Calculated properties

Bi1 O2 Y2 (I4/mmm), under uniaxial strain of +3% in the [100] direction
functional: AM05
density of states within about 0.2 eV of the Fermi level: 0.126 states/eV per atom

indium niobate (Cmmm)
functional: r²SCAN
electron effective mass: 0.80 electron masses

La1 Np3 O12 Tl4 (Im-3m)
functional: r²SCAN
formation energy: -2.5 eV per atom

TaN(10-10) [P-62m] on tetragonal Ga2Te5(100)
functional: r2SCAN+rVV10
shortest distance across: 2.78 Å

Li1 Mn1 Pb4 S11 Ta5 (R3m)
functional: r²SCAN
gain of a spin spiral over the lowest collinear order: 35.4 meV per magnetic atom
twist of the spin spiral: 355 ° per nm
period of the spin spiral: 10 Å
angle from collinear of the spiral's nearest spins that turn: 60 °

B1 cadmium oxide
functional: rMS-RPBEl
volume: 14 Å³ per atom
expt.: volume 12.94 Å³/atom (diffraction)

Cs1 O9 P3 Zn1 (R3)
functional: r2SCAN shifted to the HSE06 gap
refractive index at 589 nm (across c): 1.55
refractive index at 589 nm (along c): 1.54

Tl2ZnBr3Cl (P21/m)
functional: r2SCAN+rVV10
quadrupole coupling size (Cl): 20.1 MHz
highest NQR line (Cl): 10.1 MHz

Mn2Pt9As (P4/mmm)
functional: r2SCAN with spin–orbit coupling
orbital moments (spins along c, As): 0.002 μB

Cd1 S4 Tm2 (Fd-3m)
functional: rev-vdW-DF2
lattice constant a: 11.100 Å
expt.: a = 11.1 Å (spinel)

Co1 Pd3 S1 (R-3c)
functional: GGA-PBEsol
largest atomic moment: 1.24 μB
magnetisation: 0.28 T
size of the spin polarisation at Fermi level: 49 %
lead of parallel spins over the best other order: 24 meV per magnetic atom

chromium dioxide (Pnma)
functional: r2SCAN+U
electrons per atom (filled shells, Cr 3d): 3.9
band centre from the Fermi level (filled shells, Cr 3d): -3.19 eV
electrons per atom (filled shells, O 2p): 4.8
band centre from the Fermi level (filled shells, O 2p): -3.63 eV

amorphous Ge17In12Te71
functional: r2SCAN+rVV10
remark: a learned potential made the glass; this method failed its lab check; its conductivities tend to be low
Allen-Feldman thermal conductivity at 300 K: 0.132 W/(m K)
thermal diffusivity at 300 K: 0.114 mm²/s

Fe2 Pd6 V1 (C2/m)
functional: r²SCAN
resistivity times mean free path along worst axis: 15.6 ×10⁻¹⁶ Ω m²
spin polarisation of current: 48 %

Ba1 Ni1 O5 Y2 (Immm)
functional: r2SCAN+U
electrons per atom (filled shells, Ba 5p): 5.9
band centre from the valence band top (filled shells, Ba 5p): -11.84 eV
electrons per atom (filled shells, Y 4d): 1.3
band centre from the valence band top (filled shells, Y 4d): -3.05 eV
electrons per atom (filled shells, Ni 3d): 8.2
band centre from the valence band top (filled shells, Ni 3d): -2.92 eV

WN2 (P6422)
functional: r²SCAN
energy above hull: 173 meV/atom
cohesive energy: 6.15 eV/atom
density: 5.65 g/cm³
formation energy with spin-orbit coupling: -0.277 eV/atom
expt.: WN2 (hexagonal): density 7700 kg/m³